Formula & Symmetry & System & Theory & Remark & Calculated band gap [eV] & experiment \\
\hline
(001)-oriented alpha-PbCl2-type manganous fluoride surface & - & 3.4 Å slab & vdW-DF2 & not the ground state & 1.8 & bulk MnF2 (rutile, P42/mnm): band gap 9.0 eV \\
Ge$_2$P$_2$Se$_6$ & P2$_1$/c, #14 & - & HSE06+D3 & - & 2.1 & - \\
LaMg3P3 & R-3 & - & HSE06 & - & 1.8 & - \\
Se$_2$I & C2/m, #12 & - & LDA & - & 0.0 & - \\
ScZrRuCu & Imm2, #44 & - & HSE06 & - & 0.0 & - \\
GaBP$_2$ & P-4m2, #115 & -1% [001] uniaxial strain & HSE06 & - & 1.3 & - \\
Sr2CrRuO6 & C2/m, no. 12 & - & HSE06 & - & 2.0 & - \\
Rb3AuCl2 & I4/mmm & - & HSE06 & - & 3.4 & - \\
FeV$_2$O$_6$ & P-1, #2 & - & r2SCAN+U & - & 1.0 & - \\
KBr·H$_2$O & Pmma, #51 & - & HSE06 & - & 5.7 & - \\
Y$_3$GaO$_6$ & Cmc2$_1$, #36 & - & DD-RSH-CAM with spin-orbit coupling & - & 6.8 & band gap 5.49 eV (powder, UV-visible absorption) \\
Cs$_2$Al$_4$SiP$_6$ & P-4m2, #115 & - & HSE06 with spin-orbit coupling & - & 0.8 & - \\
SrCuSe$_2$ & Cmcm, #63 & fixed SrCuS$_2$ cell & HSE06 & - & 0.0 & - \\
Sr$_2$MgO$_2$I$_2$ & C2/m, #12 & biaxially strained by -1% in the (001) plane & EV93 & - & 4.0 & - \\
germanium(II) sulfide & P4/m, #83 & - & HSE06 & - & 1.6 & GeS (Pnma): band gap 1.65 eV \\
Cu4ZrTe4 & I-42m & - & HSE06 & - & 1.9 & - \\
Fe$_3$Pd$_4$ & I4/mmm, #139 & - & r2SCAN & - & 0.0 & - \\
Tl2SmP2S7 & C2/c & - & HSE06 & 4f levels left out & 3.1 & - \\
huntite-type neodymium gallium borate & - & - & HSE06 & 4f levels left out & 6.6 & - \\
CuZr$_2$N & R-3m, #166 & - & MS-PBEl & - & 0.0 & - \\
Ag$_2$HgSiS$_2$Se$_2$ & C2, #5 & - & B3LYP+SOC & - & 1.3 & - \\
C$_{11}$H$_5$F$_4$NO & P-1, #2 & - & HSE06 & - & 3.5 & - \\
ZnReF$_6$ & R-3, #148 & - & HSE06 & - & 4.0 & - \\
ordered Cs$_{0.5}$Rb$_{0.5}$LiS & P4mm, #99 & - & HSE06 & - & 3.7 & - \\